BaSiSe3 (#62); r2SCAN meta-GGA; theoretical band gap: 2.25 eV
ScIn2 (#141); r2SCAN meta-GGA; theoretical band gap: 0.00 eV
Sr3LaMn2W2O12 (#1); r²SCAN+U; theoretical band gap: 1.39 eV
thiospinel CuIr2S4 (Fd-3m); HSE06 hybrid DFT; theoretical band gap: 0.00 eV; vs experimental value: CuIr2S4 (triclinic charge-ordered low-temperature phase, P-1): band gap = 0.15 eV (single crystal, infrared reflectance)
PbAcO2Cl (I4mm); HSE06 hybrid DFT; theoretical band gap: 3.66 eV
SbOI3 (#12); HSE06+D3(BJ); theoretical band gap: 0.00 eV
silicon diselenide (#122), using the SiS2 cell parameters; LC-ωPBE; theoretical band gap: 6.99 eV; vs experimental value: unstrained SiSe2 (phase not stated): band gap = 2.4 eV
P-phase sodium niobium oxide (#57), structure from r2SCAN relaxation; DD-RSH-CAM with spin-orbit coupling; theoretical band gap: 4.89 eV; vs experimental value: band gap = 3.4 eV (approximate typical value)
LiGdSeS (#160); HSE06 hybrid DFT; theoretical band gap: 2.62 eV
C8H4N2O2 (#14); HSE06 hybrid DFT; theoretical band gap: 3.96 eV
C9H11Cd2NO13 (#2); HSE06 hybrid DFT; theoretical band gap: 4.34 eV
Rb2NbI4Br2 (#12); HSE06 hybrid DFT; theoretical band gap: 1.51 eV